Calculations on rhombohedral In2Te3 (space group R-3c) with r2SCAN meta-GGA yield a mean atomic volume of 33 Å³ per atom. As measured, In2Te3 (F-43m) has a volume of 35.18 Å³/atom (diffraction).
Calculations on trigonal CaY2S3 (space group P-3m1) with r2SCAN meta-GGA yield a 400–700 nm absorption cross section per volume of a sphere in water in the small-particle limit of 46 μm²/μm³ and a 700–1350 nm absorption cross section per volume of a sphere in water in the small-particle limit of 7.8 μm²/μm³.
Calculations on the Tb_Ba defect in monoclinic BaZnGaF7 (space group P21/c) with r2SCAN with HSE06 band edges (remark: 4f levels left out) yield a (+1/0) donor level above the valence band of 5.79 eV and a (+1/0) donor level below the conduction band of 1.61 eV.
Calculations on tetragonal Y2Ir3ZnGe4 (space group P-4m2) with r2SCAN meta-GGA yield a real dielectric function ε1(633 nm) of -5.0 and an imaginary part of the dielectric function at 633 nm of 12.
Calculations on orthorhombic K2Fe2O(C2O4)2Cl2·4H2O (space group Fdd2) with r2SCAN+U+rVV10 yield a ΔE_hull of 72 meV/atom and a ρ_calc of 2.31 g/cm³.
With DFT (PBEsol), we obtain for a (100) slab of tetragonal CaYSe2F (space group P4/nmm) (4.0 Å thick) a surface electron affinity (EA) of 3.7 eV.
With r2SCAN meta-GGA, we obtain for tetragonal Sr3Ge2O7 (space group I4/mmm) a pressure coefficient of the band gap dE_g/dP of 66.3 meV/GPa, a calculated V(dE_g/dV) of -10.1 eV, a calculated hydrostatic deformation potential of the lowest direct gap (dE/d ln V) of -10.2 eV and a B of 152 GPa.
With r2SCAN+rVV10 shifted to the HSE06 gap, we obtain for monoclinic Rb3PuCl7 (space group Cm) a 589 nm refractive index along an indicatrix axis inclined at 8° to a of 1.74, a refractive index nb at 589 nm of 1.84 and a refractive index (589 nm, nearly ⊥ ab plane) of 1.94.
Calculations on Dy3(SeO3)4F (space group P63mc) with r2SCAN meta-GGA (remark: has imaginary modes) yield a largest phonon frequency in the Brillouin zone of 893 cm⁻¹ and a zone-center wavenumber νLO of the highest longitudinal mode of 893 cm⁻¹.
Calculations on orthorhombic WRuCoAl (space group Pmmm) with DFT (PBEsol) yield an orbital moment m_orb of the most strongly magnetic element of 0.113 μ_B, a Poisson's ratio νH in the Hill approximation of 0.330, a speed of sound (longitudinal, polycrystalline) of 5.754 km/s, a S-wave velocity of the polycrystalline material of 2.901 km/s and a θD from elastic constants of 408.1 K.
With DFT (PBEsol), we obtain for tetragonal CsRbGeCl4 (space group I4mm) a lowest zone-center optical phonon frequency (negative if imaginary) of 30.02 cm⁻¹.
Calculations on cubic CaYCuGa (space group F-43m) with r2SCAN meta-GGA yield an average Bader charge of Ca of 1.31 e, an average Bader charge of Y of 1.51 e, an average Bader charge of Cu of -1.19 e and an average Bader charge of Ga of -1.63 e.